Task: estimate the DFT-r2SCAN result for PdMg6 [I4/mmm].
Answer: energy width of the hyperbolic regime 0.00 eV, metric chroma (C*) 2, color coordinate L* 95, red–green coordinate a* -1, color coordinate b* 2 and smallest principal value of ħω_p 6.89 eV

Task: estimate the DFT-PBE result for thallium gallium selenide [R-3m] (nonmagnetic calculation).
Answer: calculated density 7.14 g/cm^3, atomisation energy per atom 2.89 eV atom⁻¹ and DOS at EF 0.08 per eV per atom
Measurements on TlGaSe2 (C2/c) find a density of 6.4 g/cm³.

Task: estimate the DFT-r2SCAN result for TlDy [Pm-3m].
Answer: V/N 26.8 Å^3/atom
When TlDy (Pm-3m) is measured, the volume is 26.22 Å³/atom (diffraction).

Q: What does the Bethe-Salpeter equation (on r2SCAN's bands) give for MgBaAs2O7 [P21/c] (gap: G0W0)?
A: The Bethe-Salpeter binding energy Eb of the first singlet exciton is 1.030 eV, the energy of the first bright exciton relative to the lowest singlet exciton is 23 meV, the E(first non-dark singlet) − E(S1) is 0.000 meV, the first bright exciton's total oscillator strength is 0.18 per nm³, the oscillator strength of the first bright exciton along its strongest polarization direction is 0.6 per nm³ and the singlet–triplet exchange splitting of the lowest exciton is 313.7 meV.